Calculated properties

SrIr3GaAl2 (space group P4/nmm) by r²SCAN+rVV10 -> ΔE_f -0.8 eV atom⁻¹
TaPd2Au2 (space group C2/m) by r²SCAN -> mean imaginary dielectric constant ε₂ due to interband transitions at wavelengths of 800 to 2500 nm 25
LiTlSrO3 (space group P21/m) by r²SCAN -> strontium electric field gradient (V_zz) -2.90 ×10²¹ V/m², Sr quadrupolar asymmetry parameter η_Q 0.46, Sr quadrupolar coupling magnitude 21.4 MHz, frequency of the uppermost Sr NQR line 3.50 MHz
HfPd5 (space group Cmmm) by r²SCAN -> mean atoms-in-molecules (AIM) charge on Hf 1.88 e, mean atoms-in-molecules (AIM) charge on Pd -0.38 e
Ti5CuBi3 (space group P63/mcm) by r²SCAN -> bandgap calculated with spin–orbit coupling (SOC) 0.00 eV
HgZnSe2 (space group Pna21), Se on Hg's site by r²SCAN+rVV10 with HSE06 band edges -> (2+/+) level relative to the valence band maximum 0.08 eV, (2+/+) level's depth below the conduction band minimum 0.99 eV, (+/0) level relative to the valence band maximum 0.22 eV, (+/0) level's depth below the conduction band minimum 0.85 eV
ZnCd2Se3 (space group I212121) by LDA (remark: doubtful: it includes the strain energy of another functional's geometry) -> ΔH_mix relative to ZnSe (P6222) and CdSe (P6222) 10.82 meV/atom
Gd2Mo3O12 (space group P-421m) by HSE06 -> electronic part of the relative permittivity (ε_el) 3.13, RI 1.77, birefringence magnitude 0.046, reflectance R (hν < E_g) 0.077, electronic polarizability 29.3 Å³ per formula unit; vs measured: Gd2Mo3O12 (phase not stated): refractive index 1.9102 (at 532.1 nm, greatest principal value)
wurtzite ZnS (space group P63mc), +1.2% uniaxial strain along [11-20] by r²SCAN -> theoretical smallest direct gap 2.746 eV; vs measured: unstrained ZnS (2H, P63mc): band gap 3.91 eV (2 K, gap at Gamma)
MgSiAsP (space group Cc), As monovacancy, in the growth environment that most promotes this defect by r²SCAN with HSE06 band edges -> E_form (E_F at midgap) 2.85 eV
Cr5Se8 (space group C2/m), (100) face, terminated by Se over Cr by r²SCAN -> E_vac − E_F 5.7 eV
Y2MgHfO6 (space group P21/c) by r²SCAN -> number of electrons in occupied 4d states per Y atom 1.2, centroid of the occupied Y 4d PDOS (E_VBM = 0) -2.29 eV, number of electrons in occupied 5d states per Hf atom 1.7, centroid of the occupied Hf 5d PDOS (E_VBM = 0) -2.76 eV, number of electrons in occupied 2p states per O atom 5.0, centroid of the occupied O 2p PDOS (E_VBM = 0) -1.69 eV
Ce2UTaN4 (space group P2/m) by r²SCAN -> volume 14 Å3/atom
CrMn6Ge6 (space group P6/mmm) by r²SCAN -> Mn quadrupolar coupling magnitude 47.3 MHz, frequency of the uppermost Mn NQR line 13.9 MHz
CaGe3S4 (space group Cmcm) by r²SCAN shifted to the HSE06 gap -> refractive index for 589 nm light polarised parallel to the a-axis 4.04, n_b(589 nm) 3.91, RI at 589 nm (along c) 4.60
GaGeO3 (space group P-31m) by r²SCAN -> ε(0) 9
La2CuSi (space group P21/m) by r²SCAN -> μ_0M 0.031 T, spin polarization at E_F -29 %
zinc-blende BAs, Si at the B position by r²SCAN with HSE06 band edges (remark: further charges may be stable) -> (+/0) level relative to the valence band maximum 1.79 eV, (+/0) level's depth below the conduction band minimum 0.04 eV
ScZr2GaC (space group P4/mmm) by r²SCAN -> Sc 3d projected DOS at the Fermi level (states/eV per Sc atom) 0.49, Zr 4d projected DOS at the Fermi level (states/eV per Zr atom) 0.74, Ga 4s projected DOS at the Fermi level (states/eV per Ga atom) 0.001, Ga 4p projected DOS at the Fermi level (states/eV per Ga atom) 0.020, C 2p projected DOS at the Fermi level (states/eV per C atom) 0.054
NpRh2Si2 (space group I4/mmm) by r²SCAN -> Np 6d projected DOS at the Fermi level (states/eV per Np atom) 0.69, Np 5f projected DOS at the Fermi level (states/eV per Np atom) 0.48, Rh 4d projected DOS at the Fermi level (states/eV per Rh atom) 0.43, Si 3p projected DOS at the Fermi level (states/eV per Si atom) 0.25
NaFeO6Br (space group P312) by LDA+U -> volume 11 Å3/atom
Mg3Ta2O8 (space group Cmce) by r²SCAN -> hole effective mass along [010] 4.8 m0, hole effective mass along the a axis 6.5 m0, m*_h,∥c 8.0 m0
BaSb2O4 (space group C2/m) by r²SCAN+rVV10 -> gravimetric heat capacity at constant volume (298 K) 0.325 J/g·K
EuAu2(SO4)4 (space group C2/m) by r²SCAN -> mean atoms-in-molecules (AIM) charge on Eu 2.14 e, mean atoms-in-molecules (AIM) charge on Au 1.24 e, mean atoms-in-molecules (AIM) charge on S 4.07 e, mean atoms-in-molecules (AIM) charge on O -1.30 e
AgHfPd (space group P4/nmm) by HSEsol -> theoretical energy band gap 0.0 eV
Ba2In2O5 (space group Pmm2), Cd substituting for In (6-fold site), 12.5% Cd by HSE06 (remark: doubtful: the k-mesh, or the interpolation on it, may be too coarse) -> theoretical largest E_g near the Fermi energy 1.110 eV, M_tot per cell 0.500 Bohr magnetons, largest local magnetic moment (spin contribution) 0.101 Bohr magnetons; vs measured: Ba2In2O5 (Ima2): optical gap 2.94 eV (at an unstated temperature, by diffuse reflectance spectroscopy, on a polycrystal)
RbPrHgTe3 (space group Cmcm) by r²SCAN+rVV10 -> electron effective mass 0.27 m0
ZnSiN2 (space group I-42d), electrons by r²SCAN with spin–orbit coupling -> thermoelectric power at 300 K and a carrier density of 1e+18 cm⁻³ -386 μV K⁻¹, thermoelectric power at 300 K and a carrier density of 1e+19 cm⁻³ -206 μV K⁻¹, thermoelectric power at 300 K and a carrier density of 1e+20 cm⁻³ -76 μV K⁻¹
amorphous Hf16.67O66.67Si16.67, Ba at the Hf position, mean across sites by HSE06 (remark: this method missed its lab check; a learned potential made the glass) -> vertical charge transition level above the VBM, charge -1 to -2 3.58 eV, vertical charge transition level below the CBM, charge -1 to -2 2.36 eV
La2Pd2O5 (space group P42/m), interstitial O by r²SCAN with HSE06 band edges (remark: further charges may be stable) -> (0/-) level relative to the valence band maximum 1.83 eV, (0/-) level's depth below the conduction band minimum 1.05 eV, (-/2-) level relative to the valence band maximum 2.60 eV, (-/2-) level's depth below the conduction band minimum 0.27 eV
Fd-3m C(110) on Cmc21 Zn2PN3(100) by r²SCAN+rVV10 -> smallest cross-interface atomic separation 1.45 Å
K2Ti2Sn2O7 (space group P-3m1) by r²SCAN -> ab-plane hole mass 0.72 m0, m*_h,∥c 1.0 m0